Computed values

PBEsol predicts that KLiSe [P4/nmm] ((110) in-plane biaxial strain of -0.75%) has an average volume per atom of 23.5 Å^3/atom. Experimentally, unstrained KLiSe (P4/nmm) has a volume of 24.62 Å³/atom (diffraction).
r²SCAN predicts that Sr3Au2Te2 [R-3m] has a theoretical density of 6.63 g cm⁻³, a decomposition energy (negative if stable) of 38 meV/atom, a cohesion energy of 3.86 eV atom⁻¹ and a D(EF) of 0.18 per eV per atom.
r2SCAN+U gives KCo3O6 [C2] a net spin moment of 0.00 μB per atom.
r2SCAN+rVV10 gives the (0001) surface plane of GaTaCl6 [R3] a γ_surf of 0.10 J m⁻².
PBEsol predicts that wurtzite ZnO ((0001) in-plane biaxial strain of +3.6%) has a longitudinal sound speed in the polycrystalline material of 5.634 km s⁻¹, a transverse elastic wave velocity in the polycrystal of 2.695 km s⁻¹ and a Debye temperature (elastic) of 392.6 K. When unstrained ZnO (P63mc) is measured, the longitudinal speed of sound is 6350 m/s and the transverse speed of sound is 2.72 km/s. When unstrained ZnO (wurtzite, P63mc) is measured, the Debye temperature is 419.1 K (298 K, from elastic constants, Hill average of single-crystal elastic constants, ultrasonic pulse).
PBEsol predicts that antifluorite Mg2Sn [Fm-3m] has an electronic density of states near the Fermi level (within about 0.2 eV) of 0.080 states/eV per atom, a Hill-averaged shear modulus GH of 28.81 GPa, a polycrystalline Young's modulus (Hill) of 70.94 GPa, a C11 of 76.71 GPa, a C12 of 27.62 GPa and a C44 of 32.06 GPa. As measured, it has a shear modulus of 34.2 GPa (single crystal, isotropic average of measured single-crystal elastic constants), a C11 of 82.4 GPa (sound velocities), a C12 of 20.8 GPa (sound velocities) and a C44 of 36.6 GPa.
PBE predicts that HfCo2Si2 [I4/mmm] has an incompressibility of 191 GPa.
RPBE predicts that the (0001) surface plane of TaCo2Ni [R-3m] has an energy of hydrogen adsorption with the revised Perdew–Burke–Ernzerhof (RPBE) functional of -0.63 eV, an energy of nitrogen adsorption with the revised Perdew–Burke–Ernzerhof (RPBE) functional of -0.72 eV and a hydrogen adsorption energy minus nitrogen adsorption energy calculated with the RPBE functional of 0.08 eV.